crystal  symmetry  functional  result  experiment
Zr-Ti compound ZrTi₂  Cmcm  r2SCAN  modulus of rigidity (G) 37.2 GPa; elastic modulus 98.1 GPa; Poisson's ratio (μ) 0.32; crystallographic density Dx 5.32 g cm⁻³; bulk modulus −V(∂P/∂V) 89.6 GPa  -
zirconium silicide Zr₂Si₃  Pmmn  r2SCAN  modulus of rigidity (G) 99 GPa; elastic modulus 238 GPa  -
CsCuHg5As4Te4Se8  I-4  r²SCAN+rVV10  modulus of rigidity (G) 10 GPa; elastic modulus 27 GPa  -
Ta-Mo compound Ta₃Mo  Pmma  r2SCAN  modulus of rigidity (G) 71.9 GPa; elastic modulus 194 GPa; Poisson's ratio (μ) 0.35; crystallographic density Dx 15.3 g cm⁻³; bulk modulus −V(∂P/∂V) 219 GPa; Ranganathan–Ostoja-Starzewski anisotropy index 0.19  -
SrMg2Ir2  I4/mmm  r2SCAN  modulus of rigidity (G) 35.0 GPa; elastic modulus 91.9 GPa; Poisson's ratio (μ) 0.31; crystallographic density Dx 8.18 g cm⁻³; bulk modulus −V(∂P/∂V) 80.1 GPa; Ranganathan–Ostoja-Starzewski anisotropy index 0.26  -
Cs₂PtI₄Cl₂  C2/m  r2SCAN  modulus of rigidity (G) 5 GPa; elastic modulus 12 GPa  -
Sc-Ru-Ga compound Sc₆Ru₇Ga₁₆  Fm-3m  r2SCAN  modulus of rigidity (G) 60.9 GPa; elastic modulus 158 GPa; Poisson's ratio (μ) 0.30; crystallographic density Dx 7.42 g cm⁻³; bulk modulus −V(∂P/∂V) 132 GPa; Ranganathan–Ostoja-Starzewski anisotropy index 1.9  -
Hf₂GeP  P6₃/mmc  r2SCAN  modulus of rigidity (G) 74.2 GPa; elastic modulus 188 GPa; Poisson's ratio (μ) 0.27; crystallographic density Dx 10 g cm⁻³; bulk modulus −V(∂P/∂V) 132 GPa; Ranganathan–Ostoja-Starzewski anisotropy index 0.92  -
bismuth scandium telluride BiScTe₃  R3m  r2SCAN  modulus of rigidity (G) 16 GPa; elastic modulus 39 GPa  -
yttrium titanium fluoride YTiF₇  P2₁/c  r2SCAN  modulus of rigidity (G) 38.0 GPa; elastic modulus 93.2 GPa; Poisson's ratio (μ) 0.23; crystallographic density Dx 3.62 g cm⁻³; bulk modulus −V(∂P/∂V) 55.4 GPa; Ranganathan–Ostoja-Starzewski anisotropy index 1.7  -
HfTaCo  Fmmm  r2SCAN  modulus of rigidity (G) 50.6 GPa; elastic modulus 139 GPa; Poisson's ratio (μ) 0.38; crystallographic density Dx 14.2 g cm⁻³; bulk modulus −V(∂P/∂V) 185 GPa; Ranganathan–Ostoja-Starzewski anisotropy index 0.94  -
Ba₂Ca₂Sb₂S  I4/mmm  r²SCAN+rVV10  modulus of rigidity (G) 25.8 GPa; elastic modulus 63.4 GPa; Poisson's ratio (μ) 0.23; crystallographic density Dx 4.28 g cm⁻³; bulk modulus −V(∂P/∂V) 39.0 GPa; Ranganathan–Ostoja-Starzewski anisotropy index 0.77  -
6H-ZnSe  -  r2SCAN  modulus of rigidity (G) 30.0 GPa; elastic modulus 78.0 GPa; Poisson's ratio (μ) 0.30; crystallographic density Dx 5.27 g cm⁻³; bulk modulus −V(∂P/∂V) 65.1 GPa; Ranganathan–Ostoja-Starzewski anisotropy index 0.17  ZnSe (F-43m): shear modulus 28.5 GPa (polycrystal), Young's modulus 70 GPa, bulk modulus 62.4 GPa; ZnSe (cubic, F-43m): density 5.26 g/cm³; ZnSe (zinc blende, F-43m): Poisson's ratio 0.28
potassium beta-alumina (KAl₁₁O₁₇)  -  r2SCAN  modulus of rigidity (G) 86 GPa; elastic modulus 221 GPa  -
U-Pd-Ag compound UPd₅Ag₂  I4/mmm  r2SCAN  modulus of rigidity (G) 45 GPa; elastic modulus 123 GPa  -
scandium hafnium niobium silicide ScHf₄NbSi₄  P4/m  r2SCAN  modulus of rigidity (G) 101 GPa; elastic modulus 248 GPa; Poisson's ratio (μ) 0.22; crystallographic density Dx 9.04 g cm⁻³; bulk modulus −V(∂P/∂V) 148 GPa; Ranganathan–Ostoja-Starzewski anisotropy index 0.23  -
ordered Ge₀.₄₃₇₅Si₀.₅₆₂₅  P1  r²SCAN+rVV10  modulus of rigidity (G) 64 GPa; elastic modulus 154 GPa  -
PdBi3  Im-3  r²SCAN+rVV10  modulus of rigidity (G) 21.7 GPa; elastic modulus 58.9 GPa; Poisson's ratio (μ) 0.36; crystallographic density Dx 10.3 g cm⁻³; bulk modulus −V(∂P/∂V) 69.0 GPa; Ranganathan–Ostoja-Starzewski anisotropy index 0.51  -
magnesium cobalt tantalum oxide Mg₂CoTa₂O₈  C2/c  r²SCAN+U  modulus of rigidity (G) 70.0 GPa; elastic modulus 183 GPa; Poisson's ratio (μ) 0.31; crystallographic density Dx 6.87 g cm⁻³; bulk modulus −V(∂P/∂V) 153 GPa; Ranganathan–Ostoja-Starzewski anisotropy index 0.24  -
strontium yttrium niobium oxide Sr₂YNbO₆  C2/m  r2SCAN  modulus of rigidity (G) 71.0 GPa; elastic modulus 184 GPa; Poisson's ratio (μ) 0.29; crystallographic density Dx 5.32 g cm⁻³; bulk modulus −V(∂P/∂V) 147 GPa; Ranganathan–Ostoja-Starzewski anisotropy index 0.31  -
Mg₁₄SiSb  P-6m2  r2SCAN  modulus of rigidity (G) 19.6 GPa; elastic modulus 51.2 GPa; Poisson's ratio (μ) 0.31; crystallographic density Dx 2.34 g cm⁻³; bulk modulus −V(∂P/∂V) 44.4 GPa; Ranganathan–Ostoja-Starzewski anisotropy index 0.42  -
Sc2Ni2Sn  Immm  r2SCAN  modulus of rigidity (G) 32.8 GPa; elastic modulus 89.9 GPa; Poisson's ratio (μ) 0.37; crystallographic density Dx 6.33 g cm⁻³; bulk modulus −V(∂P/∂V) 112 GPa; Ranganathan–Ostoja-Starzewski anisotropy index 1.9  -
Mg-Ag-Ga compound MgAg₃Ga₂  Cmmm  r2SCAN  modulus of rigidity (G) 22.5 GPa; elastic modulus 61.9 GPa; Poisson's ratio (μ) 0.37; crystallographic density Dx 7.85 g cm⁻³; bulk modulus −V(∂P/∂V) 81.7 GPa; Ranganathan–Ostoja-Starzewski anisotropy index 0.63  -
Ca-Y-Mg compound Ca₂YMg₉  R-3m  r2SCAN  modulus of rigidity (G) 22.6 GPa; elastic modulus 56.2 GPa; Poisson's ratio (μ) 0.24; crystallographic density Dx 2.03 g cm⁻³; bulk modulus −V(∂P/∂V) 36.5 GPa; Ranganathan–Ostoja-Starzewski anisotropy index 0.21  -